{"compound": "Y3Pt5Cu2", "space_group": "P4/mbm", "method": "r²SCAN", "energy above hull [meV/atom]": 24, "cohesive energy [eV/atom]": 5.83, "states at Fermi level [per eV per atom]": 0.38, "unenhanced Sommerfeld coefficient [mJ/(mol K²)]": 9.1, "density [g/cm³]": 12.7, "formation energy with spin-orbit coupling [eV/atom]": -0.952}
{"compound": "Ag2Ti", "space_group": "P6/mmm, #191", "method": "PBEsol+DMFT", "electronic heat capacity coefficient γ [mJ/(mol K²)]": 7.470}
{"compound": "As2Co2O8Sr", "space_group": "P-1, #2", "method": "harmonic phonons (r2SCAN+U, with PBEsol+U's Born charges)", "ratio of the lowest phonon gap's upper edge to its lower (1 if there is no gap) by r2SCAN+U": 1.35, "zero-point energy by r2SCAN+U [meV per atom]": 68.8, "vibrational entropy at 298 K by r2SCAN+U [J/(mol K)]": 273, "harmonic heat capacity at 298 K by r2SCAN+U [J/(mol K)]": 243}
{"compound": "AlNi9Zn2", "space_group": "P4/mmm, #123", "method": "r²SCAN", "energy above hull [meV/atom]": 16, "cohesive energy [eV/atom]": 4.24, "states at Fermi level [per eV per atom]": 0.64, "unenhanced Sommerfeld coefficient [mJ/(mol K²)]": 18.2, "density [g/cm³]": 8.63}
{"compound": "ScTi3", "space_group": "Cmcm, #63", "method": "PBEsol+DMFT", "electronic heat capacity coefficient γ [mJ/(mol K²)]": 8.996}
{"compound": "Br5Hg5Sb2", "space_group": "P-1, #2", "method": "r2SCAN+rVV10", "energy above hull [meV/atom]": 112, "cohesive energy [eV/atom]": 1.70, "states at Fermi level [per eV per atom]": 0.12, "unenhanced Sommerfeld coefficient [mJ/(mol K²)]": 3.4, "density [g/cm³]": 7.56, "formation energy with spin-orbit coupling [eV/atom]": -0.295}
{"compound": "AlAuY", "space_group": "P-6m2, #187", "method": "r²SCAN", "energy above hull [meV/atom]": 38, "cohesive energy [eV/atom]": 4.56, "states at Fermi level [per eV per atom]": 0.35, "unenhanced Sommerfeld coefficient [mJ/(mol K²)]": 2.49, "density [g/cm³]": 8.18, "formation energy with spin-orbit coupling [eV/atom]": -0.878}
{"compound": "Al2AuCu", "space_group": "Pmm2, #25", "method": "r²SCAN", "energy above hull [meV/atom]": 135, "cohesive energy [eV/atom]": 3.87, "states at Fermi level [per eV per atom]": 0.25, "unenhanced Sommerfeld coefficient [mJ/(mol K²)]": 2.32, "density [g/cm³]": 8.78, "formation energy with spin-orbit coupling [eV/atom]": -0.260}
{"compound": "In3Sc4Zn", "space_group": "P4/mmm, #123", "method": "r²SCAN", "energy above hull [meV/atom]": 10, "cohesive energy [eV/atom]": 3.61, "states at Fermi level [per eV per atom]": 0.45, "unenhanced Sommerfeld coefficient [mJ/(mol K²)]": 8.48, "density [g/cm³]": 5.73}
{"compound": "Co3IrNi", "space_group": "Imm2, #44", "method": "PBEsol+DMFT", "electronic heat capacity coefficient γ [mJ/(mol K²)]": 52.70}
{"compound": "Ca2O5Ti2", "space_group": "P4/mmm, #123", "system": "fixed Sr2Ti2O5 cell", "method": "PBEsol+DMFT", "electronic heat capacity coefficient γ [mJ/(mol K²)]": 11.925}
{"compound": "CuPdRu2Sc4", "space_group": "R-3m, #166", "method": "r²SCAN", "energy above hull [meV/atom]": 27, "cohesive energy [eV/atom]": 5.23, "states at Fermi level [per eV per atom]": 0.44, "unenhanced Sommerfeld coefficient [mJ/(mol K²)]": 8.40, "density [g/cm³]": 6.86}
{"compound": "B2CaPt6", "space_group": "P6/mmm, #191", "method": "r²SCAN", "energy above hull [meV/atom]": 0.0, "cohesive energy [eV/atom]": 6.04, "states at Fermi level [per eV per atom]": 0.28, "unenhanced Sommerfeld coefficient [mJ/(mol K²)]": 5.85, "density [g/cm³]": 13.91, "formation energy with spin-orbit coupling [eV/atom]": -0.605}
{"compound": "Ag2MgGeTe4", "space_group": "I-42m", "method": "r2SCAN+rVV10", "isochoric heat capacity (50 K) [J/(mol K)]": 95.2, "isochoric heat capacity (100 K) [J/(mol K)]": 150.4, "isochoric heat capacity (200 K) [J/(mol K)]": 184.0, "isochoric heat capacity (298 K) [J/(mol K)]": 192.0, "isochoric heat capacity (600 K) [J/(mol K)]": 197.6, "isochoric heat capacity (1000 K) [J/(mol K)]": 199.2}
{"compound": "Ba3Rh2Zn", "space_group": "P21/c, #14", "method": "r²SCAN", "energy above hull [meV/atom]": 14, "cohesive energy [eV/atom]": 3.38, "states at Fermi level [per eV per atom]": 0.33, "unenhanced Sommerfeld coefficient [mJ/(mol K²)]": 4.74, "density [g/cm³]": 6.04}
{"compound": "Fe6Ge4Mg", "space_group": "R-3m, #166", "method": "PBEsol+DMFT", "electronic heat capacity coefficient γ [mJ/(mol K²)]": 220.4}
{"compound": "TiZnZr4", "space_group": "P4/mmm, #123", "method": "r²SCAN", "energy above hull [meV/atom]": 44, "cohesive energy [eV/atom]": 4.88, "states at Fermi level [per eV per atom]": 1.01, "unenhanced Sommerfeld coefficient [mJ/(mol K²)]": 14.34, "density [g/cm³]": 6.32}
{"compound": "V5FeSi2", "space_group": "P-4m2", "method": "r²SCAN", "energy above hull [meV/atom]": 0.0, "cohesive energy [eV/atom]": 5.16, "states at Fermi level [per eV per atom]": 0.52, "unenhanced Sommerfeld coefficient [mJ/(mol K²)]": 9.76, "density [g/cm³]": 6.18}
{"compound": "non-crystalline Zr66Pd21N13", "method": "r²SCAN", "remark": "a learned potential made the glass", "vibrational entropy at 300 K [k_B per atom]": 4.16, "zero-point energy [meV/atom]": 33.5}
{"compound": "InMgPd6", "space_group": "P-6m2, #187", "method": "r²SCAN", "energy above hull [meV/atom]": 24, "cohesive energy [eV/atom]": 4.05, "states at Fermi level [per eV per atom]": 0.85, "unenhanced Sommerfeld coefficient [mJ/(mol K²)]": 16.16, "density [g/cm³]": 10.31}
{"compound": "InPtY", "space_group": "P-62m, #189", "method": "r²SCAN", "energy above hull [meV/atom]": 0.0, "cohesive energy [eV/atom]": 5.19, "states at Fermi level [per eV per atom]": 0.81, "unenhanced Sommerfeld coefficient [mJ/(mol K²)]": 5.76, "density [g/cm³]": 10.18, "formation energy with spin-orbit coupling [eV/atom]": -1.115, "experimental value": "Sommerfeld coefficient 6.69 mJ/(mol K²) (roughly, on a single crystal)"}
{"compound": "LaSn", "space_group": "Cmmm, #65", "method": "r²SCAN", "energy above hull [meV/atom]": 91, "cohesive energy [eV/atom]": 4.42, "states at Fermi level [per eV per atom]": 0.53, "unenhanced Sommerfeld coefficient [mJ/(mol K²)]": 2.48, "density [g/cm³]": 7.13, "formation energy with spin-orbit coupling [eV/atom]": -0.831}
{"compound": "Al5Au2Sr", "space_group": "Immm, #71", "method": "r²SCAN", "energy above hull [meV/atom]": 14, "cohesive energy [eV/atom]": 3.83, "states at Fermi level [per eV per atom]": 0.26, "unenhanced Sommerfeld coefficient [mJ/(mol K²)]": 4.88, "density [g/cm³]": 6.55, "formation energy with spin-orbit coupling [eV/atom]": -0.530}
{"compound": "Ca2Rh3Ti", "space_group": "R-3m, #166", "method": "PBEsol+DMFT", "electronic heat capacity coefficient γ [mJ/(mol K²)]": 12.522}
{"compound": "B2CaCo2N(1 0 0)", "space_group": "I4/mmm, #139", "system": "slab thickness = 6.9 Å", "method": "PBEsol+DMFT", "electronic heat capacity coefficient γ [mJ/(mol K²)]": 16.926}
{"compound": "Mg2NiS4", "space_group": "Imma, #74", "method": "PBEsol+DMFT", "electronic heat capacity coefficient γ [mJ/(mol K²)]": 5.243}
{"compound": "AuNSr2", "space_group": "R-3m, #166", "method": "r²SCAN", "vibrational entropy (50 K) [J/(mol K)]": 35.2, "vibrational entropy (100 K) [J/(mol K)]": 73.2, "vibrational entropy (200 K) [J/(mol K)]": 127.6, "vibrational entropy (298 K) [J/(mol K)]": 164.0, "vibrational entropy (600 K) [J/(mol K)]": 231.6, "vibrational entropy (1000 K) [J/(mol K)]": 282.0}
{"compound": "CaMgPSbSr", "space_group": "Cmc21, #36", "method": "r2SCAN+rVV10", "vibrational entropy (50 K) [J/(mol K)]": 18.5, "vibrational entropy (100 K) [J/(mol K)]": 58.5, "vibrational entropy (200 K) [J/(mol K)]": 124.5, "vibrational entropy (298 K) [J/(mol K)]": 169.5, "vibrational entropy (600 K) [J/(mol K)]": 254.0, "vibrational entropy (1000 K) [J/(mol K)]": 317.0}
{"compound": "a-Fe78Co9B13", "method": "r²SCAN", "remark": "a learned potential made the glass; some cells are partly ordered", "vibrational entropy at 300 K [k_B per atom]": 3.21, "zero-point energy [meV/atom]": 44.6}
{"compound": "Al14Ta", "space_group": "P42/mnm, #136", "method": "r²SCAN", "energy above hull [meV/atom]": 106, "cohesive energy [eV/atom]": 3.88, "states at Fermi level [per eV per atom]": 0.36, "unenhanced Sommerfeld coefficient [mJ/(mol K²)]": 12.9, "density [g/cm³]": 3.79, "formation energy with spin-orbit coupling [eV/atom]": 0.008}
{"compound": "γ-CMo", "space_group": "P-6m2, #187", "system": "(0001) in-plane biaxial strain of -1%", "method": "PBEsol+DMFT", "electronic heat capacity coefficient γ [mJ/(mol K²)]": 0.988, "experimental value": "unstrained CMo (phase not stated): Sommerfeld coefficient 4.4 mJ/(mol K²) (nearly stoichiometric, composition closest to 1:1)"}
{"compound": "a-Fe72Zr11B17", "method": "r²SCAN", "remark": "a learned potential made the glass", "vibrational entropy at 300 K [k_B per atom]": 3.24, "zero-point energy [meV/atom]": 44.9}